Computed values

| Crystal | Space group | System | Theory | Remark | Result | measured |
|---|---|---|---|---|---|---|
| IrP3O9 | Cc | - | DFT-r2SCAN | - | net spin moment 0.00 μB per atom | - |
| Au$_6$AgZr | C2/m | - | DFT-r2SCAN | - | elastic constant C$_{44}$ 34.4 GPa; elastic constant C$_{55}$ 23.4 GPa; elastic constant C$_{66}$ 53.8 GPa; elastic constant C$_{15}$ -10.2 GPa; elastic constant C$_{25}$ 6.0 GPa; elastic constant C$_{35}$ 14.0 GPa | - |
| Han purple (CuBaSi$_2$O$_6$) | I4/mmm | - | DFT-HSE06 | - | theoretical energy gap 4.30 eV | - |
| BaGeV$_2$O$_8$ | C2/m | - | DFT-r2SCAN | has imaginary modes | minimum phonon frequency (negative if imaginary) -30 cm-1; phonon cutoff frequency 1012 cm-1; highest longitudinal-optic mode frequency at the Brillouin zone centre 1012 cm-1 | - |
| AlCaNaF$_6$ (10$\bar{1}$0) surface | P321 | F-terminated, with F, F and Na beneath, from the bulk band edges | DFT-HSE06 | - | CBM depth below vacuum 1.52 eV | - |
| rocksalt CaO | - | - | PBE0@PBE | - | theoretical energy gap 6.36 eV | band gap = 7.0 eV |
| La6As2TeSe3 | C2/m | - | r2SCAN+rVV10 | - | La 5d PDOS per atom integrated over occupied states 2.1; La 4f PDOS per atom integrated over occupied states 0.2; mean energy of the filled lanthanum 4f states measured from the Fermi level -2.33 eV; As 4s PDOS per atom integrated over occupied states 1.5; mean energy of the filled arsenic 4s states measured from the Fermi level -10.66 eV; As 4p PDOS per atom integrated over occupied states 3.7 | - |
| ScGaHfO5 | P2/m | - | DFT-r2SCAN | - | formation enthalpy -3.26 eV atom⁻¹ | - |
| CuLa$_2$Ba | P4mm | - | DFT-PBEsol | - | frequency of the lowest Γ-point optical mode (negative values denote imaginary frequencies) 47.09 cm-1 | - |
| cubic ScN (100) grown on monoclinic HfZrO$_4$ (001) [ferroelectric hafnia (100)] | - | - | r2SCAN+rVV10 with HSE06 band edges | - | valence band offset E$_v$(ScN) − E$_v$(HfZrO$_4$) 2.61 eV; conduction band offset E$_c$(ScN) − E$_c$(HfZrO$_4$) -2.18 eV | - |
| MoCu$_2$Se$_4$ | I$\bar{4}$2m | - | r2SCAN+rVV10 and r2SCAN | - | Froehlich coupling parameter of the electron polaron 0.147; polaron binding energy E$_{pol}$ (electron) 4.1 meV; electron effective mass including polaronic renormalisation 1.3 mₑ; Fröhlich electron-phonon coupling parameter for holes 0.107; polaron binding energy for holes 3.1 meV; h⁺ polaron eff. mass 0.76 mₑ | - |
| MnLiN | Pmn2$_1$ | - | DFT (LDA) | - | G-modulus 83 GPa; Young's modulus 205 GPa | - |